Calculated properties

[r2SCAN+rVV10] Pb3BaTe4 (space group #166): calculated bandgap = 1.38 eV
[r2SCAN meta-GGA] Li3Cu2O4 (space group C2/m) (remark: metallic, and in good metals electrons carry most of the heat): K/G = 1.76, longitudinal elastic wave velocity (v_l) = 5.64 km s⁻¹, v_t = 3.21 km s⁻¹, v_m = 3.57 km s⁻¹, θ_Debye = 498 K, minimum lattice thermal conductivity = 1.5 W/mK
[rev-vdW-DF2] Ni3Ta (space group #221): formation energy = -0.20 eV/atom
[r2SCAN+rVV10] Zr3PTe3 (space group P21/m): density of states at the Fermi level with spin-orbit coupling = 0.43 per eV per atom
[r2SCAN meta-GGA] Zr2AlNaO6 (space group #25) (remark: doubtful): directional harmonic mean hole mass ⟨1/m_h*⟩⁻¹ = 2.309 m₀
[r2SCAN+U+rVV10] TiMnKCl6 (space group #15): absolute value of the nuclear quadrupole coupling constant of manganese = 4.38 MHz, frequency of the uppermost Mn NQR line = 1.27 MHz, principal EFG component V_zz at the Ti site = 9.00 ×10²¹ V/m², asymmetry parameter of the electric field gradient at Ti = 0.21, absolute value of the nuclear quadrupole coupling constant of titanium = 53.8 MHz, frequency of the uppermost Ti NQR line = 11.5 MHz
[r2SCAN+rVV10] Bi2ZnBa2 (space group #72), (010) facet, top layer Ba, then Bi: out-of-plane displacement of outer barium atoms (positive away from the slab centre) = -0.06 angstrom
[HSE06 hybrid DFT] Sn3MnRb2O8 (space group #160): maximum atomic magnetic moment μ_max = 4.18 μ_B, saturation magnetization = 0.00 T, magnetic energy difference ΔE = E_other − E_FM (lowest-energy other order) = -2 meV per magnetic atom
[r2SCAN meta-GGA] zinc blende GeSi: first moment of the normalized germanium partial phonon density of states = 191 cm⁻¹, first moment of the normalized silicon partial phonon density of states = 338 cm⁻¹
[r2SCAN+U] SnMnMg2O6 (space group #146), at 600 K: cubic anharmonic force as a percentage of the harmonic force at classical thermal displacements = 20, four-phonon percentage of the total scattering rate of heat-carrying phonons = 5, tunnelling contribution as a percentage of thermal conductivity = 8
[DFT (PBEsol)] Mg2HgSTe2 (space group Imm2): cell volume per atom = 30.0 A^3/atom
[r2SCAN+SOC] GaSiTe (space group #166), p-type transport (remark: The undoped crystal's own electrons and holes change the coefficient by 10 μV/K or more up to 10¹⁸ per cm³ at 900 K, and the second set's often at heavier doping and lower temperature too. Those values hang on the gap, and on giving electrons and holes the same relaxation time. r2SCAN usually makes a gap too narrow. HSE06 gives these bands a gap of 1.08 eV): Seebeck coefficient at 600 K and a carrier concentration of 1e+18 cm⁻³ = 453 uV/K, Seebeck coefficient at 600 K and a carrier concentration of 1e+19 cm⁻³ = 262 uV/K, Seebeck coefficient at 600 K and a carrier concentration of 1e+20 cm⁻³ = 104 uV/K
[HSE06 hybrid DFT] C6H4BrHgNO2 (space group #15): calculated E_g (monolayer) = 4.23 eV
[r2SCAN meta-GGA] BiIn3Pt4Sr2 (space group #115): formation energy = -0.75 eV/atom
[r2SCAN meta-GGA] Al3Pt7 (space group #12): density of states at the Fermi level with spin-orbit coupling = 0.40 per eV per atom, cohesive energy with SOC = 5.46 eV/atom
[HSE06 hybrid DFT] FeP5O15 (space group #11): maximum absolute local magnetic moment on Fe (atomic-sphere integration) = 4.12 μ_B, maximum absolute local magnetic moment on O (atomic-sphere integration) = 0.39 μ_B
[r2SCAN+rVV10] Al4InN5 (space group #166): calculated bandgap = 3.57 eV [experimental value: Al0.8In0.2N (alloy, P63mc): band gap 4.24 eV (film, along c, 300 K, spectroscopic ellipsometry)]
[PET-MAD-S 1.6 (machine-learned potential)] CuTiGe (space group #189): compression modulus = 132 GPa
[DFT (PBEsol)] InZn2LaGe (space group #44): lowest zone-center optical phonon frequency (negative if imaginary) = 30.47 cm⁻¹
[r2SCAN+SOC] Pt3Ni6LaCa2 (space group #166): magnetocrystalline anisotropy constant = 1.17 MJ/m³, total spin magnetisation (μ₀M_spin) = 0.15 T
[DFT (PBEsol)] YAsO3 (space group #160): lowest zone-center optical phonon frequency (negative if imaginary) = 131.7 cm⁻¹, average high-frequency dielectric constant = 3.474, average lattice thermal conductivity at 300 K = 6.237 W/mK, basal-plane (⊥ c) lattice thermal conductivity at T = 300 K = 6.775 W/mK, mean phonon thermal conductivity κ_ph at 300 K, excluding phonon-isotope scattering = 6.239 W/mK, static refractive index n(0) averaged over directions = 1.864
[DD-r2SCANH with spin-orbit coupling] Cd2Mg2TeSe3 (space group #5): calculated bandgap = 2.83 eV
[r2SCAN meta-GGA] IrRhMg6 (space group #25): 4d-projected electron count per Rh site in the occupied bands = 9.0, E_F-referenced center of mass of the occupied Rh 4d partial DOS = -2.08 eV, 5d-projected electron count per Ir site in the occupied bands = 8.8, E_F-referenced center of mass of the occupied Ir 5d partial DOS = -2.27 eV
[r2SCAN meta-GGA] Ga3AlN4 (space group Cm): calculated energy gap of the non-polar reference = 1.51 eV
[r2SCAN meta-GGA] Zn2Au6Mg (space group #164): principal EFG component V_zz at the Mg site = -0.50 ×10²¹ V/m², asymmetry parameter of the electric field gradient at Mg = 0.00, absolute value of the nuclear quadrupole coupling constant of magnesium = 2.40 MHz, frequency of the uppermost Mg NQR line = 0.720 MHz, principal EFG component V_zz at the Zn site = -0.51 ×10²¹ V/m², asymmetry parameter of the electric field gradient at Zn = 0.00
[r2SCAN meta-GGA] AlNi4Ru2Ge5 (space group #139): density ρ = 8.992 g cm⁻³, mean distance to the closest neighbouring atom = 2.525 angstrom, unit cell dimension a = 4.230 angstrom, cell parameter along the c axis = 17.07 angstrom, mean Al–neighbor distance (14 nearest neighbors) = 2.688 angstrom, mean Ge–neighbor distance (14 nearest neighbors) = 2.724 angstrom
[r2SCAN+rVV10] SnCd2S4 (space group #82): mean Bader atomic volume of cadmium = 20.2 Å³, mean Bader atomic volume of tin = 18.4 Å³, mean Bader atomic volume of sulfur = 29.2 Å³
[r2SCAN+rVV10] rock salt EuTe (space group #225): elastic constant C11 = 103 GPa, elastic constant C12 = 4.9 GPa, elastic constant C44 = 17.1 GPa [experimental value: C11 93.6 GPa (77.6 K), C12 6.7 GPa (77.6 K), C44 16.3 GPa (77.6 K)]
[r2SCAN meta-GGA] Ti2B2C (space group #166), dilute limit of Cu doping: dissolution energy of copper = 1.94 eV, solution energy of Cu referenced to its chemical potential at saturation = 1.94 eV, Cu impurity relaxation volume Ω_rel = 8.9 Å³, enthalpy of solution at saturation relative to that from the pure element = 0.00 eV
[HSE06 hybrid DFT] chalcopyrite SnMgAs2: valence band complexity factor N_v*K* from HSE06 = 0.9, smallest principal hole effective mass (HSE06) = 0.40 m₀, largest principal hole effective mass (HSE06) = 0.56 m₀, smallest HSE06-calculated vertical energy distance from the hole band to the next band near the VB edge = 0.01 eV, assured hole Fermi surface complexity factor (HSE06) = 0.9, assured valence-band density of states effective mass at the HSE06 level = 0.46 m₀
[r2SCAN+rVV10] HfBaSe2S (space group #123): shear modulus = 41.6 GPa, Young modulus = 105 GPa, ν = 0.26, density ρ = 6.23 g cm⁻³, bulk modulus (K) = 73.9 GPa, universal anisotropy = 0.39
[r2SCAN meta-GGA] CaRhAl5 (space group P4/mmm): intensity reflection coefficient at 450 nm = 53 %, intensity reflection coefficient at 550 nm = 62 %, intensity reflection coefficient at 633 nm = 63 %, intensity reflection coefficient at 650 nm = 61 %